Simulation summary

Compound; Symmetry; Case; experimental value; Functional; Remark; Result
coesite (SiO2); -; V_O, site 8f at 0.23 0.35 0.67; -; r2SCAN with HSE06 band edges; further charges may be stable; "E(0/2+) - E_VBM 3.28 eV; E_CBM - E(0/2+) 4.42 eV"
C10H7ClN4; P-1; -; -; r2SCAN with spin–orbit coupling; -; r2SCAN gap with SOC 3.26 eV
Y5Fe2Te2; Cmcm; -; -; r2SCAN+rVV10; -; "plasma frequency ωp 1.48 eV; √⟨v_F²⟩ 2.38 ×10⁵ m/s; product of resistivity and mean free path 58.4 ×10⁻¹⁶ Ω m²; minimum plasma frequency 0.66 eV; maximum plasma frequency 2.23 eV; product of resistivity and electron mean free path along the most favourable axis 27.1 ×10⁻¹⁶ Ω m²"
Cu2ZnZrSe3Te; Cm; -; -; r2SCAN; doubtful: it includes the strain energy of another functional's geometry; formation energy per atom -0.68 eV/atom
Cu2ZnO4; R3m; -; -; r2SCAN; -; "average on-site harmonic force constant for copper 257 N/m; average on-site harmonic force constant for zinc 179 N/m; average on-site harmonic force constant for oxygen 179 N/m"
Pm-3m ScPd3(111) on P63/mmc Ru(0001), fit 2; -; -; -; r2SCAN+rVV10; -; "W_sep 4.00 J/m²; minimum interfacial distance 2.54 Å; contact potential across the interface -0.628 eV"
CaZr4S8; C2/m; -; -; r2SCAN; -; "Re εr at 633 nm wavelength 6.2; imaginary permittivity ε″ at 633 nm 0.27"
Ti6O (0001) (P-31c)/Ti2O (0001) (P-3m1); -; -; -; r2SCAN+rVV10; -; "W_sep 4.90 J/m²; minimum interfacial distance 2.14 Å; contact potential across the interface -0.67 eV"
ThNi5; P6/mmm; Ni and Th on each other's sites, charge: 0; -; r2SCAN; -; energy cost of swapping two nearby atoms 6.45 eV
Zr3InB4; Pmmm; -; -; HSE06; -; lowest Γ-point phonon frequency excluding acoustic modes (imaginary reported as negative) 123.7 1/cm
SrPtAuAl2; P4/nmm; -; -; r2SCAN; -; "zz component of the Sr electric-field-gradient tensor in its principal axis system 2.58 ×10²¹ V/m²; EFG asymmetry parameter η at the Sr site 0.00; unsigned quadrupole coupling constant (QCC) of Sr 19.0 MHz; highest ν_NQR(Sr) 3.17 MHz"
BaMgZn2; Pnma; -; -; r2SCAN; -; "interband ε2 at 0.5 eV 95; interband ε2 at 0.75 eV 60; interband ε2 at 1 eV 37; interband ε2 at 1.25 eV 26; interband ε2 at 1.5 eV 21; interband ε2 at 2 eV 14"
Cu2GaAlTe4; I-42m; -; -; r2SCAN and r2SCAN+rVV10; -; maximum polar-mode LO frequency ωLO 333 1/cm
WO2I2; P4/mmm; -; -; r2SCAN+rVV10; -; "zz component of the W electric-field-gradient tensor in its principal axis system 57.8 ×10²¹ V/m²; EFG asymmetry parameter η at the W site 0.00; zz component of the O electric-field-gradient tensor in its principal axis system -3.83 ×10²¹ V/m²; EFG asymmetry parameter η at the O site 0.41; unsigned quadrupole coupling constant (QCC) of O 2.37 MHz; highest ν_NQR(O) 0.690 MHz"
NbNi3; Pmmn; +1% uniaxial strain along [010]; -; PBEsol; -; lowest Γ-point phonon frequency excluding acoustic modes (imaginary reported as negative) 145.5 1/cm
PdP3; Im-3; -; density 5.787 g/cm³ (x-ray); r2SCAN; -; "modulus of elasticity in shear 58.3 GPa; modulus of elasticity 150 GPa; Poisson ratio 0.28; mass density 4.84 g/cm^3; B 115 GPa; universal anisotropy index A^U 0.04"
SrAg5Se4; Immm; -; -; r2SCAN; -; formation energy per atom -0.51 eV/atom
CaBi2SnO8; Cmmm; -; -; r2SCAN; -; "zz component of the Ca electric-field-gradient tensor in its principal axis system 2.93 ×10²¹ V/m²; EFG asymmetry parameter η at the Ca site 0.72; unsigned quadrupole coupling constant (QCC) of Ca 2.89 MHz; highest ν_NQR(Ca) 0.584 MHz; zz component of the Bi electric-field-gradient tensor in its principal axis system 28.3 ×10²¹ V/m²; EFG asymmetry parameter η at the Bi site 0.64"
Sr3Ag2Cu2P4; P-3m1; -; -; HSE06; -; lowest Γ-point phonon frequency excluding acoustic modes (imaginary reported as negative) 27.12 1/cm
Mo2Si; I4/mcm; +1.8% shear strain between [100] and [001]; -; PET-OMAD-S (machine-learned potential); -; lowest Γ-point phonon frequency excluding acoustic modes (imaginary reported as negative) 162.8 1/cm
Hf2Ti2Cu3; P3m1; -; -; PET-MAD-S 1.6 (machine-learned potential); without LO-TO splitting; highest-frequency Γ mode without LO–TO splitting 277 1/cm
SrSiO3; P-1; -; -; PBEsol ΔSCF, scaled to measurement; -; estimated energy of the first Ce³⁺ 4f–5d absorption band 3.72 eV
Ba2Zn2Al; C2/m; -; -; r2SCAN; -; shortest interatomic distance 2.472 Å
Ba2Pt3ZnSi4; P-4m2; neutral Zn_Pt (5-fold site), 30-atom cell; -; HSE06; -; density of states N(E) averaged over approximately EF ± 0.4 eV 0.356 states/eV per atom